compound  space group  system  theory  remark  result  experiment
monoclinic Ca₂AlF₈  C2/m  -  r2SCAN meta-GGA  -  shear modulus G 28.3 GPa; modulus of elasticity in tension 75.1 GPa; Poisson's ratio (μ) 0.33; crystal density 3.11 g/cm³; bulk modulus −V(∂P/∂V) 68.4 GPa; universal elastic anisotropy index 6.9  -
Mg3HfPd4  I4/mmm  -  r2SCAN meta-GGA  -  intensity reflection coefficient at 450 nm 41 %; intensity reflection coefficient at 550 nm 49 %; intensity reflection coefficient at 633 nm 60 %; intensity reflection coefficient at 650 nm 61 %  -
orthorhombic BaSrMgAs₂  Cmc2₁  -  evGW0  -  calculated E_gap 1.97 eV  -
rhombohedral Ca₃LaMg₈  R3m  -  r2SCAN meta-GGA  -  cell volume per atom 28.3 Å3/atom  -
BaAg2MgV2O8  P-3  -  r2SCAN meta-GGA  -  energy above the convex hull 0.0 meV/atom; cohesive energy per atom 5.32 eV atom⁻¹; crystal density 5.32 g/cm³  -
trigonal SrMoSbO₆  P3̄1c  -  HSE06 hybrid DFT  -  calculated E_gap 1.91 eV  -
monoclinic MnV₂Te₄  C2/m  -  HSE06 hybrid DFT  -  calculated band gap in one spin channel 1.14 eV  -
cubic Dy₂O₃  -  Ru interstitial  DD-RSH-CAM  further charges may be stable  emission linewidth at 300 K for electron capture by the +3 charge state 0.64 eV  -
rhombohedral NbBS  R3̄m  -  r²SCAN+rVV10  -  nearest-neighbour spacing d(B–B) 1.85 Å; distance between the nearest niobium and boron atoms 2.43 Å; distance between the nearest niobium and sulfur atoms 2.47 Å  -
GeP  R-3m  on the lattice of SiP  r²SCAN+D3(BJ)  -  average nearest-neighbor distance 2.298 Å; average Ge-site bond length (4 nearest neighbors) 2.331 Å  -
Ti2FePt  P4/mmm  -  DFT (PBEsol)  -  calculated E_gap 0.00 eV  -
orthorhombic AcFeO₃  Imma  -  r²SCAN+U  -  number of electrons in occupied 2p states per O atom 4.9; oxygen 2p band centre (filled states only, valence band top at zero) -2.44 eV  -
hexagonal LaCu₂Al₃  P6/mmm  neutral missing La atom, supercell of 72 atoms  r²SCAN+SOC  -  average DOS within approximately ±0.4 eV of the Fermi level 0.298 states/eV per atom  -
triclinic Cs₂HgZn₂H₆  P1̄  -  r2SCAN meta-GGA  -  average Bader volume of Cs 40.3 Å^3; average Bader volume of Hg 45.5 Å^3; average Bader volume of Zn 17.4 Å^3; average Bader volume of H 12.8 Å^3  -
monoclinic GdNbO₄  P2/c  -  HSE06 hybrid DFT  -  calculated E_gap 4.99 eV  GdNbO4 (monoclinic fergusonite, C2/c): band gap 4.93 eV (powder, UV-vis diffuse reflectance)
monoclinic Tm₃FeSi₃  C2/m  -  r2SCAN meta-GGA  -  formation energy from the elements -0.77 eV atom⁻¹  -
monoclinic Ti₂Te₃  C2/m  (010)-oriented surface, film thickness 3.7 Å  PET-MAD-S 1.6 (machine-learned potential)  -  E_surf 0.47 J/m2  -
orthorhombic La₅PdIn₂  Pbam  -  r2SCAN meta-GGA  -  volume-specific absorption cross-section σ_abs/V of a small sphere in H₂O (400–700 nm) 22 μm²/μm³; volume-specific absorption cross-section σ_abs/V of a small sphere in H₂O (700–1350 nm) 5.5 μm²/μm³  -
tetragonal SrCa₂Ag  P4/mmm  -  r2SCAN meta-GGA  -  distance between the nearest calcium and silver atoms 3.22 Å; nearest-neighbour spacing d(Sr–Sr) 3.82 Å  -
orthorhombic La₈In₃Sn  Pmmn  -  r2SCAN meta-GGA  -  saturation magnetic polarisation Js 0.13 T; spin polarization P at the Fermi energy 42 %  -
CmRhIr  Imma  -  r2SCAN meta-GGA  -  Cm local moment mCm 6.88 μB; μ_Rh -0.08 μB; μ_Ir -0.11 μB  -
Be2HgZnSeTe3  Pmm2  -  r2SCAN meta-GGA  -  cell volume per atom 25.5 Å3/atom  -
orthorhombic Y₂AlSi  Pmc2₁  -  r2SCAN meta-GGA  -  cell volume per atom 23.4 Å3/atom  -
cubic CuCoMn₄S₈  F4̄3m  -  r2SCAN meta-GGA  -  DOS(EF) 0.31 per eV per atom  -